{"compound": "Cu2Ni3", "space_group": "R-3m, #166", "method": "r2SCAN", "energy above the hull (EAH) [meV per atom]": 20, "cohesive energy [eV per atom]": 4.33, "density of states at the Fermi energy [per eV per atom]": 0.67, "unrenormalised electronic heat capacity coefficient [mJ/(mol K²)]": 7.85, "ρ_calc [g/cc]": 9.28}
{"compound": "Pd2TaZn", "space_group": "P4/mmm, #123", "method": "PBEsol+DMFT", "γ [mJ/(mol K²)]": 3.944}
{"compound": "NiPb3Tb5", "space_group": "P6_3/mcm, #193", "method": "r2SCAN", "remark": "4f levels left out", "energy above the hull (EAH) [meV per atom]": 18, "density of states at the Fermi energy [per eV per atom]": 0.78, "unrenormalised electronic heat capacity coefficient [mJ/(mol K²)]": 16.56, "ρ_calc [g/cc]": 10.04, "formation energy E_f calculated with spin–orbit coupling (SOC) [eV per atom]": -0.683}
{"compound": "CSV2", "space_group": "R-3m, #166", "system": "(11-20)-oriented surface, 4.6 Å film", "method": "PBEsol+DMFT", "γ [mJ/(mol K²)]": 9.628}
{"compound": "Ta2C", "space_group": "P-31m", "method": "r2SCAN", "energy above the hull (EAH) [meV per atom]": 61, "cohesive energy [eV per atom]": 8.48, "density of states at the Fermi energy [per eV per atom]": 0.32, "unrenormalised electronic heat capacity coefficient [mJ/(mol K²)]": 2.25, "ρ_calc [g/cc]": 15.01, "formation energy E_f calculated with spin–orbit coupling (SOC) [eV per atom]": -0.648, "experiment": "Ta2C (P-3m1): formation enthalpy -47.2 kcal/mol (298 K); Ta2C (hexagonal): cohesive energy 8.58 eV per atom (atomization energy from thermochemical data at 298 K); Ta2C (phase not stated): density 15.1 g/cm³ (298 K, specific gravity relative to water)"}
{"compound": "Fe4ZnZr5", "space_group": "P4/mmm, #123", "method": "r2SCAN", "energy above the hull (EAH) [meV per atom]": 95, "cohesive energy [eV per atom]": 4.95, "density of states at the Fermi energy [per eV per atom]": 0.57, "unrenormalised electronic heat capacity coefficient [mJ/(mol K²)]": 13.3, "ρ_calc [g/cc]": 7.40}
{"compound": "CoMn3Ta2", "space_group": "P6_3/mmc, #194", "system": "double counting: fixed, bands: pbesol, kelvin: 600", "method": "PBEsol+DMFT at 600 K with a fixed double counting", "magnetic-ion contribution to the states at the poorer edge of the DMFT gap (0 if there is no gap or a wide band sets it) [%]": 0.00, "electronic heat capacity coefficient by DMFT [mJ/(mol K²)]": 42}
{"compound": "Al4CaPt2", "space_group": "Pnma, #62", "method": "r2SCAN", "energy above the hull (EAH) [meV per atom]": 55, "cohesive energy [eV per atom]": 4.89, "density of states at the Fermi energy [per eV per atom]": 0.35, "unrenormalised electronic heat capacity coefficient [mJ/(mol K²)]": 5.81, "ρ_calc [g/cc]": 7.30, "formation energy E_f calculated with spin–orbit coupling (SOC) [eV per atom]": -0.909}
{"compound": "AuGa4Pt3Sr2", "space_group": "P-4m2, #115", "method": "r2SCAN", "energy above the hull (EAH) [meV per atom]": 8, "cohesive energy [eV per atom]": 4.40, "density of states at the Fermi energy [per eV per atom]": 0.46, "unrenormalised electronic heat capacity coefficient [mJ/(mol K²)]": 10.9, "ρ_calc [g/cc]": 10.16, "formation energy E_f calculated with spin–orbit coupling (SOC) [eV per atom]": -0.843}
{"compound": "Co2CuHf3", "space_group": "P-3m1, #164", "method": "PBEsol+DMFT", "γ [mJ/(mol K²)]": 19.950}
{"compound": "AgBi2Cu3O8", "space_group": "P-1, #2", "method": "PBEsol+DMFT", "γ [mJ/(mol K²)]": 38.70}
{"compound": "D022 Al3Nb", "system": "+0.75% shear strain between [100] and [001]", "method": "PBEsol+DMFT", "γ [mJ/(mol K²)]": 1.560}
{"compound": "Cu2O", "space_group": "C2/m, #12", "method": "a learned potential, quasi-harmonic to first order, at constant pressure, without any electrons' part, on a structure that the potential relaxed and DFT didn't", "molar heat capacity Cp at 300 K using a machine-learning force field [J/(mol K)]": 62.4, "experiment": "Cu2O (phase not stated): heat capacity 63.6 J/(mol K) (298 K, printed as molar C_V)"}
{"compound": "PdAu4", "space_group": "Immm", "method": "PBEsol+DMFT", "γ [mJ/(mol K²)]": 3.945}
{"compound": "HfO2", "space_group": "R-3, #148", "method": "r2SCAN, harmonic", "edge wavenumber ratio ν_high/ν_low for the first gap in the r2SCAN lattice vibration spectrum (1 in the absence of a gap)": 1, "DFT-r2SCAN zero point energy [meV per atom]": 67.1, "S_vib(298 K, r2SCAN) [J/(mol K)]": 60.9, "experiment": "HfO2 (phase not stated): standard entropy 59.44 J/(mol K) (298 K)"}
{"compound": "FeCoSn4", "space_group": "I422", "method": "r2SCAN", "energy above the hull (EAH) [meV per atom]": 213, "cohesive energy [eV per atom]": 3.60, "density of states at the Fermi energy [per eV per atom]": 0.43, "unrenormalised electronic heat capacity coefficient [mJ/(mol K²)]": 6.12, "ρ_calc [g/cc]": 8.58, "formation energy E_f calculated with spin–orbit coupling (SOC) [eV per atom]": 0.144}
{"compound": "Co3Cu2Ni", "space_group": "P-6m2, #187", "method": "PBEsol+DMFT", "γ [mJ/(mol K²)]": 58.008}
{"compound": "amorphous Ni62N23Mo15", "method": "r2SCAN", "remark": "a learned potential made the glass", "vibrational contribution to the entropy at 300 K [k_B per atom]": 3.20, "energy of zero-point motion [meV per atom]": 48.8}
{"compound": "Rh2ScSi2", "space_group": "I4/mmm, #139", "method": "PBEsol+DMFT", "γ [mJ/(mol K²)]": 5.385}
{"compound": "Cr3Ir3Rh2", "space_group": "Immm, #71", "method": "r2SCAN", "energy above the hull (EAH) [meV per atom]": 16, "cohesive energy [eV per atom]": 5.54, "density of states at the Fermi energy [per eV per atom]": 0.71, "unrenormalised electronic heat capacity coefficient [mJ/(mol K²)]": 13.36, "ρ_calc [g/cc]": 14.27, "formation energy E_f calculated with spin–orbit coupling (SOC) [eV per atom]": -0.203}
{"compound": "As2La6SiTe3", "space_group": "C2/m, #12", "method": "r2SCAN+rVV10", "energy above the hull (EAH) [meV per atom]": 1, "cohesive energy [eV per atom]": 5.39, "density of states at the Fermi energy [per eV per atom]": 0.39, "unrenormalised electronic heat capacity coefficient [mJ/(mol K²)]": 11.0, "ρ_calc [g/cc]": 6.07, "formation energy E_f calculated with spin–orbit coupling (SOC) [eV per atom]": -1.737}
{"compound": "Mo3P", "space_group": "Pm-3n, #223", "method": "PBEsol+DMFT", "γ [mJ/(mol K²)]": 5.792, "experiment": "Mo3P (I-42m): Sommerfeld coefficient 10.32 mJ/(mol K²) (by heat capacity, on a polycrystal)"}
{"compound": "melt-quenched amorphous Hf0.55Zr0.29Si0.16O2", "method": "r2SCAN+rVV10", "remark": "a learned potential made the glass", "vibrational contribution to the entropy at 300 K [k_B per atom]": 2.26, "energy of zero-point motion [meV per atom]": 73.6}
{"compound": "CoIr9Ru2", "space_group": "P4/mmm, #123", "system": "at 3 GPa", "method": "PBEsol+DMFT", "γ [mJ/(mol K²)]": 28.49}
{"compound": "C2OTi3", "space_group": "C2/m, #12", "method": "PBEsol+DMFT", "γ [mJ/(mol K²)]": 5.868}
{"compound": "MoO4Pt2", "space_group": "C2/c, #15", "method": "r2SCAN, harmonic, at constant volume", "CV(298 K) from r2SCAN harmonic phonons [J/(mol K)]": 131.6}
{"compound": "Hf2Ni3Zn2", "space_group": "R-3m, #166", "method": "r2SCAN", "energy above the hull (EAH) [meV per atom]": 70, "cohesive energy [eV per atom]": 4.60, "density of states at the Fermi energy [per eV per atom]": 0.43, "unrenormalised electronic heat capacity coefficient [mJ/(mol K²)]": 7.07, "ρ_calc [g/cc]": 10.6, "formation energy E_f calculated with spin–orbit coupling (SOC) [eV per atom]": -0.372}
{"compound": "Au2Ga4Sc3", "space_group": "C2/m, #12", "method": "r2SCAN", "energy above the hull (EAH) [meV per atom]": 16, "cohesive energy [eV per atom]": 4.11, "density of states at the Fermi energy [per eV per atom]": 0.43, "unrenormalised electronic heat capacity coefficient [mJ/(mol K²)]": 9.00, "ρ_calc [g/cc]": 8.20, "formation energy E_f calculated with spin–orbit coupling (SOC) [eV per atom]": -0.759}
{"compound": "Ca2Cu3Ga4Mg", "space_group": "P-4m2, #115", "method": "r2SCAN", "energy above the hull (EAH) [meV per atom]": 83, "cohesive energy [eV per atom]": 3.21, "density of states at the Fermi energy [per eV per atom]": 0.42, "unrenormalised electronic heat capacity coefficient [mJ/(mol K²)]": 10.0, "ρ_calc [g/cc]": 5.17}
{"compound": "Ca2PF", "space_group": "Pmmn", "method": "self-consistent phonons (a learned potential corrected by r2SCAN, on DFT's structure as the potential relaxed it when warm)", "vibrational entropy at 300 K by SCPH in a potential corrected to r2SCAN [J/(mol K)]": 109.2, "SCPH phonon free energy at 300 K using a machine-learned potential corrected to r2SCAN [meV per atom]": -0.5, "SCPH volume V at T = 300 K with an interatomic potential corrected to the r2SCAN level [Å^3/atom]": 21.51, "anharmonicity score σ^A at 300 K from SCPH using an r2SCAN-corrected MLIP": 0.25}
{"compound": "InMg2Rh", "space_group": "Cmcm, #63", "system": "+3.6% shear strain between [001] and [010]", "method": "PBEsol+DMFT", "γ [mJ/(mol K²)]": 4.432}
{"compound": "Ir3Rh2Y", "space_group": "P6/mmm, #191", "method": "r2SCAN", "energy above the hull (EAH) [meV per atom]": 87, "cohesive energy [eV per atom]": 6.43, "density of states at the Fermi energy [per eV per atom]": 1.06, "unrenormalised electronic heat capacity coefficient [mJ/(mol K²)]": 15.00, "ρ_calc [g/cc]": 14.24, "formation energy E_f calculated with spin–orbit coupling (SOC) [eV per atom]": -0.389}